First-principles data

* PtTe (R-3m): the learned potential PET-MAD, at its own relaxed structure and not DFT's volume V after geometry optimisation with a machine-learned force field 23.63 Å³ per atom, formation energy ΔE_f with structures relaxed and evaluated by a machine-learned interatomic potential -0.390 eV per atom, ML-potential decomposition energy (negative if stable, all structures relaxed with the same potential) -24 meV/atom; vs experimental value: volume = 22.65 Å³/atom (diffraction)
* Y₂Ge₃N₆ (No. 43): the learned potential PET-MAD, at its own relaxed structure and not DFT's volume V after geometry optimisation with a machine-learned force field 13.78 Å³ per atom, formation energy ΔE_f with structures relaxed and evaluated by a machine-learned interatomic potential -0.799 eV per atom, ML-potential decomposition energy (negative if stable, all structures relaxed with the same potential) 20 meV/atom